We ran r2SCAN, of the electrons alone, at long wavelengths on stannous sulfate [Pnma, orthorhombic] and found that its birefringence Δn is 0.069 and its refractive index is 1.843. When BiCaO2Br [P21/m, monoclinic] is calculated with HSE06, of the electrons alone, at long wavelengths, the birefringence Δn is 0.124 and the refractive index is 1.950. We ran r2SCAN, of the electrons alone, at long wavelengths on TlAgSe (thallium silver selenide) [Pnma, orthorhombic] and found that its birefringence Δn is 0.268 and its refractive index is 3.685. When tin monoxide [Pca21, orthorhombic] is calculated with r2SCAN, of the electrons alone, the birefringence Δn is 0.038 and the refractive index is 2.487. Experiment gives SnO (P4/nmm) a refractive index of 2.78 (at 589 nm). When Ta2O11C4 [C2/m, monoclinic] is calculated with r2SCAN, of the electrons alone, at long wavelengths, the birefringence Δn is 0.203 and the refractive index is 1.813. We ran r2SCAN, of the electrons alone, at long wavelengths on Zn2OsC6N6 [Immm, orthorhombic] and found that its birefringence Δn is 0.106 and its refractive index is 1.619. We ran r2SCAN, of the electrons alone, at long wavelengths on CaSnF6 (calcium tin fluoride) [Fm-3m, cubic] and found that its birefringence Δn is 0.000 and its refractive index is 1.357. We ran r2SCAN, of the electrons alone, at long wavelengths on LiBeSb (lithium beryllium antimonide) [Pnma, orthorhombic] and found that its birefringence Δn is 0.074 and its refractive index is 3.390. When boron nitride [Amm2, orthorhombic] is calculated with r2SCAN, of the electrons alone, the birefringence Δn is 0.531 and the refractive index is 2.057. Experimentally, BN (cubic, F-43m) has a refractive index of 2.12. Experimentally, BN (hexagonal layered (hBN), P63/mmc) has a size of the birefringence of 0.9 (single crystal, at 250 nm, optically negative, imaging spectroscopic ellipsometry). When LaBiTe3 (lanthanum bismuth telluride) [C2/m, monoclinic] is calculated with r2SCAN, of the electrons alone, at long wavelengths, the birefringence Δn is 0.720 and the refractive index is 3.419. When zirconium nitride iodide [Ama2, orthorhombic] is calculated with r2SCAN, of the electrons alone, at long wavelengths, the birefringence Δn is 0.528 and the refractive index is 2.363. We ran r2SCAN, of the electrons alone, at long wavelengths on Bi2O2S [Pnnm] and found that its birefringence Δn is 0.291 and its refractive index is 3.086. We ran r2SCAN, of the electrons alone, at long wavelengths on KGaSe2 [C2/c] and found that its birefringence Δn is 0.300 and its refractive index is 2.099. When RbLiPb2Te3 [P-6m2] is calculated with r2SCAN, of the electrons alone, at long wavelengths, the birefringence Δn is 0.557 and the refractive index is 2.916. When Li2Br3ClO4 [P2, monoclinic] is calculated with r2SCAN, of the electrons alone, the birefringence Δn is 0.434 and the refractive index is 1.675. We ran HSE06, of the electrons alone, at long wavelengths on natrite (sodium carbonate) and found that its birefringence Δn is 0.137 and its refractive index is 1.484. Measurements on it find a refractive index of 1.535 (powder). When NaInC2O6 [R-3, rhombohedral] is calculated with HSE06, of the electrons alone, at long wavelengths, the birefringence Δn is 0.227 and the refractive index is 1.625. When BiGaSe3 (bismuth gallium selenide) [Cm, monoclinic] is calculated with r2SCAN, of the electrons alone, at long wavelengths, the birefringence Δn is 0.381 and the refractive index is 2.981. We ran r2SCAN, of the electrons alone, at long wavelengths on KTlCl2 (potassium thallium chloride) [Fm-3m, cubic] and found that its birefringence Δn is 0.000 and its refractive index is 1.903. When TiK2O2F2 [Fmm2, orthorhombic] is calculated with r2SCAN, of the electrons alone, at long wavelengths, the birefringence Δn is 0.382 and the refractive index is 1.791. When LiRaF3 (lithium radium fluoride) [P4/nmm, tetragonal] is calculated with HSE06, of the electrons alone, at long wavelengths, the birefringence Δn is 0.016 and the refractive index is 1.530. When YCuS2 (yttrium copper sulfide) [P21/c, monoclinic] is calculated with r2SCAN, of the electrons alone, at long wavelengths, the birefringence Δn is 0.118 and the refractive index is 2.911. When Na4ZnP2 (sodium zinc phosphide) [R-3m, rhombohedral] is calculated with r2SCAN, of the electrons alone, at long wavelengths, the birefringence Δn is 0.409 and the refractive index is 2.236. We ran r2SCAN, of the electrons alone, at long wavelengths on Rb2SnCl4 [C2/m] and found that its birefringence Δn is 0.118 and its refractive index is 1.791. We ran r2SCAN, of the electrons alone on TlAsTe2 [R-3m, rhombohedral] and found that its birefringence Δn is 0.057 and its refractive index is 5.829. When RbPd2Se3 (rubidium palladium selenide) [P-3m1, trigonal] is calculated with r2SCAN, of the electrons alone, at long wavelengths, the birefringence Δn is 1.507 and the refractive index is 3.210. We ran HSE06, of the electrons alone, at long wavelengths on γ-tellurium dioxide and found that its birefringence Δn is 0.117 and its refractive index is 2.023. In experiments on TeO2 (P41212), the refractive index is 2.27 (at 633 nm). In experiments on TeO2 (tellurite, Pbca), the size of the birefringence is 0.35 (single crystal, at 671 nm). When bismuth selenochloride [Pnma, orthorhombic] is calculated with r2SCAN, of the electrons alone, at long wavelengths, the birefringence Δn is 0.509 and the refractive index is 2.578. We ran r2SCAN, of the electrons alone, at long wavelengths on sodium tin bromide [R3c, rhombohedral] and found that its birefringence Δn is 0.000 and its refractive index is 2.032. We ran r2SCAN, of the electrons alone, at long wavelengths on NaCs2SbSe4 [I-42m, tetragonal] and found that its birefringence Δn is 0.010 and its refractive index is 2.085. We ran r2SCAN, of the electrons alone, at long wavelengths on K2SiSb2 [Ibam, orthorhombic] and found that its birefringence Δn is 0.809 and its refractive index is 2.656. We ran r2SCAN, of the electrons alone on LaTeCl [P4/nmm] and found that its birefringence Δn is 0.236 and its refractive index is 2.733.